[PBEsol+DMFT at 600 K with a fixed double counting] NiV2S4 [Fd-3m], double counting: fixed, kelvin: 600: magnetic ions' share of the states at the poorer edge of the gap by DMFT, taken as 0 if there is no gap or a wide band sets it = 0.0 %, electronic heat capacity coefficient by DMFT = 32.9 mJ/(mol K²)
[self-consistent phonons (a learned potential corrected by r2SCAN, on DFT's structure as the potential relaxed it when warm)] trigonal BeSrAsH [P3m1, No. 156], temperature: 300: vibrational free energy at 300 K by SCPH in a potential corrected to r2SCAN = 54.7 meV per atom, vibrational entropy at 300 K by SCPH in a potential corrected to r2SCAN = 86.8 J/(mol K), temperature from which it is stable by SCPH in a potential corrected to r2SCAN = 0.0 K
[PBEsol, quasi-harmonic to first order, at constant pressure, with the electrons' part, if any] orthorhombic barium tantalum niobium oxide BaTaNbO₆ [Pmc2₁, No. 26]: heat capacity at constant pressure at 300 K by PBEsol = 177.3 J/(mol K)
[PET-OMAD-S (machine-learned potential)] tetragonal Ga₂AsN [P4̄m2, No. 115]: entropy at 298.15 K = 103.64 J/(mol K)
[LDA] L12 HfAl3 [Pm-3m]: lowest optical phonon at the zone centre (negative if imaginary) = 202.7 cm⁻¹, mean linear thermal expansion coefficient at 300 K = 11.12 10⁻⁶/K, mean Grüneisen parameter at 300 K = 1.673, heat capacity at constant pressure at 300 K = 92.36 J/(mol K), entropy at 298.15 K = 106.56 J/(mol K)
[r2SCAN, harmonic, at constant volume] tetragonal Hf-Ir-Cu-Sn compound Hf₂IrCuSn₂ [I4̄2d, No. 122], element: Sn: harmonic heat capacity at 298 K by r2SCAN = 143.4 J/(mol K)
[PBEsol] galena (PbS) [Fm-3m]: mean linear thermal expansion coefficient at 300 K = 20.59 10⁻⁶/K, mean Grüneisen parameter at 300 K = 2.349, heat capacity at constant pressure at 300 K = 50.46 J/(mol K), entropy at 298.15 K = 89.92 J/(mol K); vs experiment: linear thermal expansion coefficient 20 10⁻⁶/K (rock-salt, 300 K), Grüneisen parameter 1.94 (derived from expansion, compressibility and heat capacity), heat capacity 49.43 J/(mol K) (298 K), standard entropy 91.2 J/(mol K) (298.15 K, evaluated compilation)
[PBEsol, harmonic] tetragonal strontium gold silicide SrAu₂Si₂ [I4/mmm, No. 139], element: Au: ratio of the lowest phonon gap's upper edge to its lower (1 if there is no gap) by PBEsol = 1.25, zero-point energy by PBEsol = 29.2 meV per atom, vibrational entropy at 298 K by PBEsol = 191.0 J/(mol K), mean frequency of Au's vibrations by PBEsol = 70 cm⁻¹, mean force constant of Au by PBEsol = 74 N/m, root-mean-square displacement of Au along one axis at 0 K by PBEsol = 0.0372 Å
[r2SCAN, harmonic] tetragonal ordered Ga₀.₂₅Al₀.₇₅AsO₄ [I4̄, No. 82]: ratio of the lowest phonon gap's upper edge to its lower (1 if there is no gap) by r2SCAN = 1.06, zero-point energy by r2SCAN = 84.6 meV per atom, vibrational entropy at 298 K by r2SCAN = 109.2 J/(mol K)
[PET-OMAD-S (machine-learned potential)] trigonal SiS₂ (silicon disulfide) [P3₂21, No. 154]: entropy at 298.15 K = 76.59 J/(mol K); vs experiment: SiS2 (Ibam): standard entropy 80.3 J/(mol K) (298 K)
[PET-OMAD-S (machine-learned potential)] trigonal ordered Cd₀.₅Zn₀.₅S [P3m1, No. 156]: lowest optical phonon at the zone centre (negative if imaginary) = 53.32 cm⁻¹, mean linear thermal expansion coefficient at 300 K = 5.390 10⁻⁶/K, thermal expansion coefficient across the c axis at 300 K = 5.692 10⁻⁶/K, thermal expansion coefficient along the c axis at 300 K = 4.787 10⁻⁶/K, mean Grüneisen parameter at 300 K = 0.611, heat capacity at constant pressure at 300 K = 45.94 J/(mol K)
[PET-OMAD, quasi-harmonic to first order, at constant pressure (on a structure that the potential relaxed and DFT didn't)] tetragonal HgK₂SiSe₄ [I4̄2m, No. 121]: heat capacity at constant pressure at 300 K by a learned potential = 196.0 J/(mol K)
[PET-OMAD-S (machine-learned potential)] face-centered cubic aluminum (Al), at 3 GPa: mean linear thermal expansion coefficient at 300 K = 17.00 10⁻⁶/K, mean Grüneisen parameter at 300 K = 1.944, heat capacity at constant pressure at 300 K = 23.10 J/(mol K), entropy at 298.15 K = 24.86 J/(mol K); vs experiment: Al (Fm-3m) at ambient pressure: linear thermal expansion coefficient 23 10⁻⁶/K (293 K, selected literature value), Grüneisen parameter 2.17 (293 K, from expansion), heat capacity 24.4 J/(mol K) (near room temperature); Al (fcc, Fm-3m) at ambient pressure: standard entropy 28.3 J/(mol K) (298 K)
[LDA] Nb [Im-3m]: mean linear thermal expansion coefficient at 300 K = 6.971 10⁻⁶/K, mean Grüneisen parameter at 300 K = 1.674, heat capacity at constant pressure at 300 K = 25.00 J/(mol K), entropy at 298.15 K = 35.20 J/(mol K); vs experiment: linear thermal expansion coefficient 7.1 10⁻⁶/K (295 K), Grüneisen parameter 1.59 (bcc), heat capacity 24.6 J/(mol K) (bcc), standard entropy 36.55 J/(mol K) (A2 (bcc), 298 K)
[PBEsol] tetragonal Pd-Rh compound PdRh [P4/mmm, No. 123]: mean linear thermal expansion coefficient at 300 K = 9.123 10⁻⁶/K, mean Grüneisen parameter at 300 K = 2.308, heat capacity at constant pressure at 300 K = 50.58 J/(mol K), entropy at 298.15 K = 67.30 J/(mol K)
[PBEsol] Li4ZnCd3As4 [P-43m]: mean linear thermal expansion coefficient at 300 K = 16.20 10⁻⁶/K, mean Grüneisen parameter at 300 K = 1.337, heat capacity at constant pressure at 300 K = 283.3 J/(mol K), entropy at 298.15 K = 400.3 J/(mol K)
[LDA] cubic beryllium zinc selenide Be₃ZnSe₄ [P4̄3m, No. 215]: mean linear thermal expansion coefficient at 300 K = 6.843 10⁻⁶/K, mean Grüneisen parameter at 300 K = 0.854, heat capacity at constant pressure at 300 K = 166.80 J/(mol K), entropy at 298.15 K = 198.16 J/(mol K)
[PET-MAD, harmonic, on a structure that the potential relaxed and DFT didn't] monoclinic Li₃N₃Br₂ [C2/m, No. 12], element: Li: ratio of the lowest phonon gap's upper edge to its lower (1 if there is no gap) by a learned potential = 1.5, zero-point energy by a learned potential = 65.6 meV per atom, vibrational entropy at 298 K by a learned potential = 223.2 J/(mol K), mean frequency of Li's vibrations by a learned potential = 238 cm⁻¹, mean force constant of Li by a learned potential = 26 N/m
[PET-OMat, quasi-harmonic to first order, at constant pressure (on a structure that the potential relaxed and DFT didn't)] orthorhombic TbPO₄ (terbium phosphate) [Cmcm, No. 63]: heat capacity at constant pressure at 300 K by a learned potential = 103.8 J/(mol K); vs experiment: TbPO4 (I41/amd): heat capacity 105.3 J/(mol K) (298.15 K, fit to adiabatic calorimetry)
[PBEsol] L12 Ir₃Nb: lowest optical phonon at the zone centre (negative if imaginary) = 141.2 cm⁻¹, mean linear thermal expansion coefficient at 300 K = 5.948 10⁻⁶/K, mean Grüneisen parameter at 300 K = 2.289, heat capacity at constant pressure at 300 K = 97.04 J/(mol K), entropy at 298.15 K = 131.80 J/(mol K)
[r2SCAN+rVV10, harmonic, at constant volume] rhombohedral PbGeO₃ (lead metagermanate) [R3̄, No. 148]: harmonic heat capacity at 298 K by r2SCAN = 94.0 J/(mol K)
[PBEsol] cubic zinc sulfide (ZnS): mean linear thermal expansion coefficient at 300 K = 6.378 10⁻⁶/K, mean Grüneisen parameter at 300 K = 0.777, heat capacity at constant pressure at 300 K = 45.18 J/(mol K), entropy at 298.15 K = 58.78 J/(mol K); vs experiment: linear thermal expansion coefficient 6.6 10⁻⁶/K (zinc blende, 298 K), Grüneisen parameter -0.14 (zincblende, low-temperature limit, from thermal expansion), heat capacity 46.8 J/(mol K) (sphalerite, 298 K), standard entropy 57.7 J/(mol K) (sphalerite, 298.15 K)
[PBEsol] rock-salt titanium carbide (TiC): mean linear thermal expansion coefficient at 300 K = 5.492 10⁻⁶/K, mean Grüneisen parameter at 300 K = 1.542, heat capacity at constant pressure at 300 K = 34.24 J/(mol K), entropy at 298.15 K = 24.18 J/(mol K); vs experiment: linear thermal expansion coefficient 7.6 10⁻⁶/K (cubic), heat capacity 33.64 J/(mol K) (298 K), standard entropy 24.2 J/(mol K) (298.15 K)
[r2SCAN+rVV10, quasi-harmonic to first order, at constant pressure] tetragonal GaCu₂S₂Br [I4̄m2, No. 119]: heat capacity at constant pressure at 300 K by r2SCAN = 139.2 J/(mol K)
[r2SCAN, quasi-harmonic to first order, at constant pressure] cubic dicalcium silicide (Ca2Si): heat capacity at constant pressure at 300 K by r2SCAN = 71.4 J/(mol K)
[PET-OMAD-S (machine-learned potential)] rhombohedral ordered ZnSe₀.₅Te₀.₅ [R3m, No. 160]: lowest optical phonon at the zone centre (negative if imaginary) = 43.50 cm⁻¹, mean linear thermal expansion coefficient at 300 K = 8.939 10⁻⁶/K, thermal expansion coefficient across the c axis at 300 K = 5.471 10⁻⁶/K, thermal expansion coefficient along the c axis at 300 K = 15.88 10⁻⁶/K, mean Grüneisen parameter at 300 K = 0.926, heat capacity at constant pressure at 300 K = 48.12 J/(mol K)
[PBEsol, harmonic] ScNbOs2 [Fm-3m]: ratio of the lowest phonon gap's upper edge to its lower (1 if there is no gap) by PBEsol = 1.22, zero-point energy by PBEsol = 35.5 meV per atom, vibrational entropy at 298 K by PBEsol = 119.2 J/(mol K)
[PET-OMAD-S (machine-learned potential)] In3BSb4 [P-43m]: lowest optical phonon at the zone centre (negative if imaginary) = 43.73 cm⁻¹, mean linear thermal expansion coefficient at 300 K = 6.792 10⁻⁶/K, mean Grüneisen parameter at 300 K = 0.804, heat capacity at constant pressure at 300 K = 187.52 J/(mol K), entropy at 298.15 K = 315.04 J/(mol K)
[r2SCAN, harmonic, at constant volume] hexagonal Hf-Au-Al compound HfAuAl [P6₃mc, No. 186], element: Au: harmonic heat capacity at 298 K by r2SCAN = 69.9 J/(mol K)
[PBEsol, quasi-harmonic to first order, at constant pressure] tetragonal hafnium silicide Hf₃Si₂ [P4/mbm, No. 127]: heat capacity at constant pressure at 300 K by PBEsol = 117.0 J/(mol K)
[PBEsol, harmonic, at constant volume] PbFCl-type barium hydride chloride (BaHCl): harmonic heat capacity at 298 K by PBEsol = 56.7 J/(mol K)
[PET-OMat, anharmonic (SCPH), on a structure that the potential relaxed and DFT didn't] TlAgHgTeSe [Pnma], temperature: 600: vibrational free energy at 600 K by SCPH in a learned potential = -308.2 meV per atom, vibrational entropy at 600 K by SCPH in a learned potential = 372.0 J/(mol K), anharmonicity σ, without zero-point motion, at 600 K by SCPH in a learned potential = 0.61